Calculated properties

[r²SCAN] AgF6MgRh (P-31c): elastic constant (C11) = 103 GPa, elastic constant (C12) = 57.9 GPa, elastic constant (C13) = 44.4 GPa, elastic constant (C33) = 54.6 GPa, elastic constant (C44) = 17.0 GPa, elastic constant (C15) = 4.8 GPa
[HSE06 + spin-orbit coupling] BaAl2O4 (barium monoaluminate) (P6322), free carriers (electrons): Seebeck coefficient at 300 K (doping 1e+18 per cm³) = -390 μV/K, Seebeck coefficient at 300 K (doping 1e+19 per cm³) = -200 μV/K, Seebeck coefficient at 300 K (doping 1e+20 per cm³) = -63 μV/K
[HSE] AlFe2Zr2 (Immm), under uniaxial strain of +1.5% in the [100] direction: volume = 16.0 Å³/atom
[r²SCAN+rVV10] Nb2Te9 (P-1): elastic constant (C11) = 43.2 GPa, elastic constant (C12) = 10.8 GPa, elastic constant (C13) = 12.6 GPa, elastic constant (C22) = 30.5 GPa, elastic constant (C23) = 17.7 GPa, elastic constant (C33) = 37.5 GPa
[r²SCAN] amorphous Co87Zr13 (remark: a learned potential made the glass; some cells are partly ordered): harmonic heat capacity (500 K) = 0.385 J/(g K), harmonic heat capacity (600 K) = 0.388 J/(g K)
[r²SCAN+rVV10 shifted to the HSE06 gap] Cs4NpSe8Y3 (R-3m): refractive index at 589 nm (across c) = 2.53, refractive index at 589 nm (along c) = 2.33
[r²SCAN+rVV10] V2O4(SO4) (Pnma): energy of formation = -2.00 eV/atom
[r²SCAN] β-TaNO (P21/c), -0.8% biaxial strain in the (010) plane: lowest optical phonon at the zone centre (negative if imaginary) = 129.0 cm⁻¹, mean electronic relative permittivity = 7.920, long-wavelength refractive index (mean over directions) = 2.814
[HSE] CuIn2Nb (P4/mmm): volume = 18.0 Å³/atom
[r²SCAN] CaCuH4Rb (P21/m): elastic constant (C44) = 10.6 GPa, elastic constant (C55) = 5.7 GPa, elastic constant (C66) = 19.0 GPa, elastic constant (C15) = -5.1 GPa, elastic constant (C25) = 0.4 GPa, elastic constant (C35) = -6.8 GPa
[r²SCAN + spin-orbit coupling] MnRh2Se4 (Fd-3m): orbital moments (spins along a, Mn) = 0.016 μB
[optPBE-vdW] CdZn3Se3Te (P3m1), -0.75% uniaxial strain along [11-20]: lowest optical phonon at the zone centre (negative if imaginary) = 25.87 cm⁻¹
[r²SCAN] Ca4N8NbTa3 (P2/m): shear modulus = 152 GPa, Young's modulus = 365 GPa
[r²SCAN] C2FeN2S2 (C2/m) (remark: not the ground state): largest spin moment on one atom = 3.393 μB; vs lab value: ordered moment 4.95 μB (for Fe, 10 K, neutron powder diffraction)
[r²SCAN+rVV10] C7H2NBr2Cl (P21/m): rms displacement at 298 K (N, a) = 0.212 Å, rms displacement at 298 K (N, b) = 0.183 Å, rms displacement at 298 K (N, c) = 0.206 Å, rms displacement at 298 K (Br, a) = 0.194 Å, rms displacement at 298 K (Br, b) = 0.153 Å, rms displacement at 298 K (Br, c) = 0.184 Å
[r²SCAN] Nd3NiAlS7 (P63): electrons per atom (filled shells, Nd 5d) = 1.8, electrons per atom (filled shells, Ni 3d) = 8.5, band centre from the valence band top (filled shells, Ni 3d) = -2.18 eV, electrons per atom (filled shells, Al 3p) = 1.6, electrons per atom (filled shells, S 3p) = 4.8, band centre from the valence band top (filled shells, S 3p) = -2.30 eV